{"compound": "Sc1 Sn1 Te1", "space_group": "P4/nmm, no. 129", "method": "r2SCAN+SOC", "DOS within ~0.4 eV of EF [states/eV per atom]": 0.452}
{"compound": "Au1 O6 Pu1 Rb2", "space_group": "I4/mmm, no. 139", "method": "r2SCAN meta-GGA", "spacing between the uppermost valence band and the next one of like spin [eV]": 0.09}
{"compound": "(In₂O₃)₀.₅₂₇(SnO₂)₀.₃₂₁(ZnO)₀.₁₅₃ glass", "method": "r2SCAN+rVV10", "remark": "a learned potential made the glass", "constant-volume specific heat (harmonic approximation, 100 K) [J/g·K]": 0.168, "constant-volume specific heat (harmonic approximation, 150 K) [J/g·K]": 0.242, "constant-volume specific heat (harmonic approximation, 200 K) [J/g·K]": 0.299, "constant-volume specific heat (harmonic approximation, 250 K) [J/g·K]": 0.341, "constant-volume specific heat (harmonic approximation, 300 K) [J/g·K]": 0.370, "constant-volume specific heat (harmonic approximation, 400 K) [J/g·K]": 0.407}
{"compound": "Fr5 In1 Te4", "space_group": "C2, no. 5", "method": "r2SCAN+rVV10", "bulk modulus K [GPa]": 13}
{"compound": "α-quartz GeO₂", "space_group": "P3₁21, no. 152", "system": "missing O atom paired with a substitutional Hf impurity at the Ge site (V_O–Hf_Ge)", "method": "HSE06 hybrid DFT", "binding energy of the complex (Fermi level at the host's own trapped hole's level, > 0 is attractive) [eV]": 0.88, "binding energy of the complex (Fermi energy at mid-gap, > 0 is attractive) [eV]": 0.58, "binding energy of the complex (Fermi energy at the conduction band edge, > 0 is attractive) [eV]": -0.53, "binding energy of the complex (neutral defects, > 0 is attractive) [eV]": -0.53}
{"compound": "CdZn2Se3", "space_group": "Imm2", "system": "at 2 GPa", "method": "DFT (PBEsol)", "remark": "doubtful", "relative permittivity εr (electronic contribution, averaged over directions)": 7.582, "zero-frequency electronic refractive index (directional average)": 2.754}
{"compound": "As1 Cs5 Li1 Sb1", "space_group": "R3m, no. 160", "method": "PET-OMat-S (machine-learned potential)", "elastic modulus C44 [GPa]": 2.47, "Poisson's ratio from the Hill-averaged bulk and shear moduli": 0.325, "longitudinal sound velocity vl (polycrystalline) [km s⁻¹]": 2.038, "polycrystalline transverse sound velocity [km s⁻¹]": 1.038, "θD from the mean sound velocity [K]": 97.01}
{"compound": "Ga2 Mg1 Se2 Te2", "space_group": "P1, no. 1", "system": "evaluated at temperature T = 600 K", "method": "r2SCAN+rVV10", "frequency ω at which the normalized cumulative κL of 100 nm grains reaches 50% [cm^-1]": 40, "frequency ω at which the normalized cumulative κL of 100 nm grains reaches 90% [cm^-1]": 84}
{"compound": "Na14Mn2O9", "space_group": "P-3", "method": "r2SCAN+U", "V/N [A^3/atom]": 14.1, "experiment": "volume = 14.41 Å³/atom (diffraction)"}
{"compound": "Nb1 O4 Sc1", "space_group": "Pnc2, no. 30", "system": "substitutional Tb impurity at the Sc site (Tb_Sc), at the defect's most favorable μ limit", "method": "r2SCAN with HSE06 band edges", "remark": "further charges may be stable", "defect formation energy of the 0 charge state for EF at the valence band edge [eV]": 0.80}
{"compound": "Cl6 Co1 In1 Rb1", "space_group": "C2, no. 5", "method": "HSE06 hybrid DFT", "maximum magnitude of the atomic-sphere moment μ(Co) [μ_B]": 2.69}
{"compound": "Ag1 Rh1 Sc2", "space_group": "Fm3̄m, no. 225", "method": "r2SCAN meta-GGA", "Drude plasma frequency [eV]": 5.39, "root-mean-square Fermi velocity [×10⁵ m/s]": 5.64, "electrical resistivity times electron MFP [×10⁻¹⁶ Ω m²]": 9.79}
{"compound": "Cu4 Pt1 Rh1(110)", "space_group": "P4/mmm, no. 123", "system": "7.7 Å thick film", "method": "r2SCAN meta-GGA", "⟨dNN⟩ [angstrom]": 2.489, "separation of the film's two opposite outermost atomic planes [angstrom]": 5.769, "shortest nearest-neighbor distance [angstrom]": 2.431}
{"compound": "Cs1 Fe2 S3", "space_group": "Cmcm, no. 63", "method": "r2SCAN+rVV10", "u_rms(S) along a at 298 K [angstrom]": 0.127, "√⟨u_b²⟩ of S at 298 K [angstrom]": 0.146, "rms displacement of S along c at 298 K [angstrom]": 0.107}
{"compound": "orthorhombic SrBi₂Ta₂O₉", "space_group": "Cmc2₁, no. 36", "system": "Bi-on-Sr antisite defect (Bi_Sr), at the defect's most favorable μ limit", "method": "r2SCAN with HSE06 band edges", "remark": "further charges may be stable", "defect formation energy E^f for a mid-gap Fermi level [eV]": -0.65}
{"compound": "orthorhombic Ca₂Ge (100) deposited on orthorhombic Ag₂SiO₃ (010)", "method": "r2SCAN+rVV10 with HSE06 band edges", "valence band step from the substrate to the film [eV]": 1.60, "conduction band step from the substrate to the film [eV]": 0.27}
{"compound": "Ag3 Au4 Ga4", "space_group": "P1̄, no. 2", "method": "r2SCAN meta-GGA", "interband ε2 at 0.5 eV": 106, "interband ε2 at 0.75 eV": 79, "interband ε2 at 1 eV": 65, "interband ε2 at 1.25 eV": 42, "interband ε2 at 1.5 eV": 29, "interband ε2 at 2 eV": 18}
{"compound": "La12GaSi5", "space_group": "Immm", "method": "r2SCAN meta-GGA", "Ga 4p electron count per atom (filled states)": 2.3, "occupied Ga 4p band centre relative to EF [eV]": -1.00, "Si 3p electron count per atom (filled states)": 2.8, "occupied Si 3p band centre relative to EF [eV]": -2.13}
{"compound": "Fe1 Nb6 Ni1", "space_group": "I4/mmm, no. 139", "method": "r2SCAN meta-GGA", "Drude plasma frequency [eV]": 4.11, "root-mean-square Fermi velocity [×10⁵ m/s]": 3.60, "electrical resistivity times electron MFP [×10⁻¹⁶ Ω m²]": 11.8, "minimum plasma energy ħω_p [eV]": 3.48, "highest plasma frequency ωp in any direction [eV]": 4.39, "figure of merit ρλ along the optimal transport axis [×10⁻¹⁶ Ω m²]": 10.7}
{"compound": "Al1 Ba1 F1 Ge1", "space_group": "P4/nmm, no. 129", "method": "HSE06 + spin-orbit coupling", "relaxation-time-normalized electrical conductivity of the undoped crystal parallel to the a axis at 300 K [×10¹⁸ per Ω m s]": 57, "relaxation-time-normalized electrical conductivity of the undoped crystal parallel to the a axis at 600 K [×10¹⁸ per Ω m s]": 66, "relaxation-time-normalized electrical conductivity of the undoped crystal parallel to the a axis at 900 K [×10¹⁸ per Ω m s]": 72}
{"compound": "Al2 H3 O7 P1", "space_group": "C2/m, no. 12", "method": "r2SCAN meta-GGA", "E_hull [meV/atom]": 0.0, "cohesion energy [eV per atom]": 5.23, "density ρ [g cm⁻³]": 2.68, "experiment": "density = 2.7 g/cm³ (augelite)"}
{"compound": "Bi3 F1 O4", "space_group": "P2/c, no. 13", "method": "r2SCAN shifted to the HSE06 gap", "long-wavelength refractive index": 2.13, "optical dielectric constant": 4.54, "index of refraction at 589 nm": 2.21, "optical anisotropy Δn in the long-wavelength limit": 0.069, "birefringence Δn at 589 nm": 0.079, "Abbe number": 20}
{"compound": "antiperovskite Mn3RhN", "space_group": "Pm-3m", "system": "neutral N vacancy, N-rich", "method": "r2SCAN meta-GGA", "unrelaxed E_form [eV]": 1.72, "change in total magnetic moment [μ_B]": 0.0}
{"compound": "C1 Ge1 V3(130)", "space_group": "Cmcm, no. 63", "method": "r2SCAN meta-GGA", "E_surf [J/m^2]": 1.77}